First-principles data

Task: estimate the GGA-PBEsol result for diamond cubic Si [No. 227] (under an applied pressure of 4.5 GPa).
Answer: orientationally averaged electronic relative permittivity ε_r,∞ 13.24, average lattice thermal conductivity at room temperature 124.0 W m⁻¹ K⁻¹, directionally averaged lattice thermal conductivity at room temperature without isotope scattering 131.1 W m⁻¹ K⁻¹, directionally averaged long-wavelength refractive index 3.639 and birefringence (n_e − n_o) 0.000
In experiments on Si (Fd-3m) at ambient pressure, the refractive index is 3.42 (infrared). In experiments on Si (cubic, Fd-3m) at ambient pressure, the electronic permittivity is 11.7. In experiments on Si (diamond, Fd-3m) at ambient pressure, the thermal conductivity is 1.5 W/(cm K), or 150 W/(m K).

Task: estimate the r2SCAN+rVV10 result for Ca3Th3Sb2Se6 [R3].
Answer: mass per unit volume 6.87 g cm⁻³, ΔE vs. competing phases 122 meV per atom and cohesive energy 5.20 eV atom⁻¹

Q: What does HSE give for CsNa2I3 [No. 71]?
A: The calculated minimum vertical gap between the valence and conduction bands is 4.60 eV.

Q: What does r2SCAN+U give for Mo2O5 [Cmmm]?
A: The calculated electronic band gap is 0.00 eV.

Q: What does MACE-MPA-0 (machine-learned potential) give for B2 IrAl (remark: without LO-TO splitting)?
A: The highest optical phonon frequency at Γ is 256 cm^-1.

Task: estimate the r²SCAN result for LaIrSi [P213].
Answer: G 23 GPa and Young's modulus 66 GPa

Q: What does r2SCAN+rVV10 give for Tl2IBr [P63/mmc]?
A: The V/N is 39.0 Å^3/atom.

Q: What does r²SCAN give for Cs2HgSiF6 [No. 225]?
A: The G is 7 GPa and the Young's modulus is 19 GPa.

Q: What does GGA-PBEsol give for ε-TiH2 [I4/mmm] (+3.38% shear strain between [001] and [110]) (remark: without LO-TO splitting)?
A: The highest optical phonon frequency at Γ is 1371 cm^-1.

Q: What does VASP (PBEsol with hybrid band edges) give for CuI grown at 200 °C (anion share 0.86) with S at a doping level of 10^15.1 cm⁻³?
A: The log₁₀ of the free-hole density n_h in cm⁻³ is 18.80, the base-10 logarithm of the compensating charge per cubic centimeter is 16.29, the solid solubility as log10(atoms/cm³) is 16.95 and the supersaturation of the dopant is -0.0872 eV.

Q: What does PET-OMat-S (machine-learned potential) give for zinc-blende ZnSe [No. 216] (under an applied pressure of 0.5 GPa)?
A: The V/N is 23.4 Å^3/atom.
As measured, ZnSe (F-43m) at ambient pressure has a volume of 22.55 Å³/atom (diffraction).

Task: estimate the HSE result for Li2SiAs2 [No. 72].
Answer: calculated minimum vertical gap between the valence and conduction bands 1.67 eV

Q: What does r²SCAN give for TaVO5 [No. 11]?
A: The ΔE_f is -2.75 eV atom⁻¹.

Task: estimate the DFT-LDA result for Pb2CdS3 [No. 164] (remark: doubtful).
Answer: orientationally averaged electronic relative permittivity ε_r,∞ 15.47 and directionally averaged long-wavelength refractive index 3.933

Q: What does GGA-PBE give for antimony at the tantalum position in a sheet of TaSe2 (25% Sb substitution) (remark: doubtful)?
A: The near-Fermi-level density of states (DOS, window half-width ≈ 0.4 eV) is 0.447 states/eV per atom.

Q: What does GGA-PBEsol give for zinc-blende AlAs [No. 216]?
A: The calculated electronic band gap is 1.34 eV.
In experiments on it, the band gap is 2.2 eV (298 K).

Task: estimate the r2SCAN+rVV10 result for As2O3Te2Cl8 [No. 147].
Answer: V/N 27.6 Å^3/atom

Task: estimate the r2SCAN+rVV10 result for Ca(ClO2)2 [No. 12].
Answer: mass per unit volume 2.58 g cm⁻³, ΔE vs. competing phases 321 meV per atom and cohesive energy 3.24 eV atom⁻¹
Experimentally, Ca(ClO2)2 (phase not stated) has a density of 2.71 g/cm³ (298 K).

Q: What does DFT-LDA give for a sheet of 3R-NbSe2 [R3m] (2 layers)?
A: The cleavage energy E_cl is 0.32 J/m2.

Q: What does GGA-PBE give for V2Rh4GeAs [No. 123]?
A: The ΔE_f is -0.41 eV atom⁻¹.

Task: estimate the r²SCAN result for Sc3Hf3OsSb2 [No. 189] (remark: the magnetic order is undecided).
Answer: maximum on-site magnetic moment 0.15 μB, net magnetization 0.09 T, absolute spin polarisation at the Fermi level 2 % and magnetic energy difference ΔE = E_other − E_FM (lowest-energy other order) 2 meV per magnetic atom

Task: estimate the GGA-PBE result for 1T-NiTe2 [P-3m1].
Answer: mass per unit volume 7.45 g cm⁻³, cohesive energy 3.41 eV atom⁻¹ and D(E_F) 0.56 per eV per atom
When it is measured, the density is 7.575 g/cm³ (melonite, X-ray density).

Task: estimate the RPBE result for the ScRhP (11-21) surface [No. 189].
Answer: RPBE-calculated carbon adsorption energy ΔE_C* 2.63 eV

Q: What does MACE-MPA-0 (machine-learned potential) give for ordered Sc0.25Ga0.25Al0.5N [No. 111] (biaxially strained by +3.6% in the (001) plane)?
A: The elastic strain energy is 19.76 meV per atom and the mean in-plane stress σ_∥ (positive = tensile) is 7.014 GPa.

Task: estimate the r²SCAN result for Th2SbTe [No. 225].
Answer: r2SCAN resistivity of a square wire of width 8 nm at room temperature 37.3 micro-ohm cm

Q: What does r²SCAN give for NaCo(CO3)2 [No. 146]?
A: The ΔE_f is -1.51 eV atom⁻¹.

Task: estimate the PBE, from the optical spectrum result for Mg4AlB [No. 191] (wavelength: 250, thickness: 10).
Answer: plasma frequency of the conduction electrons 5.13 eV

Q: What does DFT-LDA give for 3C-GaP (biaxially strained by -1% in the (111) plane)?
A: The calculated electronic band gap is 1.36 eV.
Experiment gives unstrained GaP (zincblende, F-43m) a band gap of 2.27 eV (300 K, indirect).

Task: estimate the GGA-PBE result for Sn2Se3 [Pnma].
Answer: mass per unit volume 5.48 g cm⁻³, ΔE vs. competing phases 6 meV per atom and cohesive energy 3.22 eV atom⁻¹

Task: estimate the PBE0 result for Rb2KInF6 [No. 225].
Answer: ΔE_f -2.85 eV atom⁻¹

Task: estimate the RPBE result for NaCuS [No. 129] (compare: mixture).
Answer: V_0 (RPBE) 17.87 Å^3/atom and formation energy computed using the RPBE functional -0.576 eV atom⁻¹

Task: estimate the GGA-PBEsol result for 2H-LiNbS2 (remark: without LO-TO splitting).
Answer: highest optical phonon frequency at Γ 469 cm^-1